With optB86b-vdW, we obtain for trigonal AsTeI (P3m1, trigonal) a formation enthalpy of -0.12 eV atom⁻¹.
Calculations on Mg3Sb2 (P-3m1) (-1.5% uniaxial strain along [11-20]) with PBEsol yield a unit cell dimension a of 4.564 Å, a cell length c of 7.198 Å, a mass per unit volume of 4.093 g cm⁻³, an average nearest-neighbor distance of 2.864 Å, a shortest bond length from Mg to its first coordination sphere of 2.817 Å and a longest Mg–neighbour distance in the first coordination sphere of 3.243 Å. In the lab, unstrained Mg3Sb2 (P-3m1) shows a = 4.55, c = 7.22 Å (powder X-ray diffraction) and a density of 4.09 g/cm³.
With PBE, we obtain for zinc blende AlAs (F-43m, cubic) an average volume per atom of 23.6 Å³ per atom. Measurements on it find a volume of 22.67 Å³/atom (diffraction).
Calculations on LaPd (Cmcm) with r2SCAN yield a magnetic moment of 0.00 μB per atom.
With PBEsol, we obtain for GaBAsSb (R3m) (+0.8% biaxial strain in the (0001) plane) an average volume per atom of 20.5 Å³ per atom.
Calculations on orthorhombic Nb2KO5 (Cmmm, orthorhombic) with r2SCAN yield a width of the transparency window above the lowest plasmon of 1.66 eV, a width of the spectral range with hyperbolic behavior of 0.55 eV, a chroma of 24, a L* of 35, an a* of 22 and a CIE 1976 colour parameter b* of -9.
With r²SCAN+U, we obtain for orthorhombic VZrF6 (Imma, orthorhombic) a mass per unit volume of 2.53 g cm⁻³ and an energy above the lowest-energy combination of other phases of 95 meV per atom.
With r2SCAN, we obtain for cubic OsV (Pm-3m, cubic) a mass per unit volume of 14.69 g cm⁻³, a cohesive energy E_c of 6.72 eV atom⁻¹ and an electronic DOS g(E_F) of 0.76 per eV per atom.
With PBEsol, we obtain for an orthorhombic PbSi2Ge3(010) slab (Imm2, orthorhombic) (18.3 Å thin film) a calculated bandgap of 0.00 eV.
Calculations on trigonal Be2Ni3Si4 (P-3m1, trigonal) with r2SCAN yield an average volume per atom of 12.2 Å³ per atom.
With r2SCAN, we obtain for tetragonal In2AcLa5 (I4/mmm, tetragonal) a magnetic moment of 0.00 μB per atom.
Calculations on zinc blende ZnS (biaxially strained by -1% in the (001) plane) with PBE yield an average volume per atom of 20.0 Å³ per atom. When unstrained ZnS (F-43m) is measured, the volume is 19.09 Å³/atom (diffraction).